{"formula": "rhombohedral GdYI6", "sg": "R-3, #148", "xc": "r²SCAN+rVV10", "density [g/cm³]": 5.09, "energy above competing phases [meV/atom]": 56, "cohesive energy [eV/atom]": 3.72}
{"formula": "B2 NiAl", "sg": "Pm-3m, #221", "xc": "DFT-PBEsol", "density [g/cm³]": 6.07, "states at Fermi level [per eV per atom]": 0.40, "observed": "density = 5.88 g/cm³"}
{"formula": "hexagonal PtCu", "sg": "P-6m2, #187", "xc": "DFT (r2SCAN)", "calculated band gap [eV]": 0.00}
{"formula": "monoclinic Tl2HfSe3", "sg": "P2_1/m, #11", "xc": "r²SCAN+rVV10", "bulk modulus [GPa]": 35, "shear modulus [GPa]": 18, "Young's modulus [GPa]": 46}
{"formula": "4-fold vacancy in polar HfO2 (Δμ(O) = −4.13 eV)", "xc": "hybrid DFT (HSE06)", "remark": "Fermi level 2 eV below the conduction edge", "formation energy [eV]": 2.21}
{"formula": "cubic Re3Os", "sg": "Pm-3m, #221", "xc": "DFT-PBE", "density [g/cm³]": 20.99, "cohesive energy [eV/atom]": 7.94, "states at Fermi level [per eV per atom]": 0.89}
{"formula": "stishovite (SiO2)", "sg": "P4_2/mnm, #136", "xc": "PET-OMAD-S (machine-learned potential)", "shear modulus (Hill average) [GPa]": 203.4, "Young's modulus (Hill average) [GPa]": 491.7, "elastic constant C11 [GPa]": 401.3, "elastic constant C12 [GPa]": 190.8, "elastic constant C13 [GPa]": 179.9, "elastic constant C33 [GPa]": 687.0, "observed": "shear modulus = 220.3 GPa (stishovite), Young's modulus = 536.2 GPa (single crystal, Hill average of measured single-crystal constants), C11 = 453 GPa (stishovite (rutile structure), 298 K), C12 = 211 GPa (stishovite (rutile structure), 298 K), C13 = 203 GPa (stishovite (rutile structure), 298 K), C33 = 776 GPa (stishovite (rutile structure), 298 K)"}
{"formula": "AgPb3", "sg": "Pm-3m", "xc": "TPSS", "remark": "doubtful: the cell and its end members may not have kept one structure", "energy of mixing from Pb and Ag in the Fm-3m structure [meV/atom]": 100.5}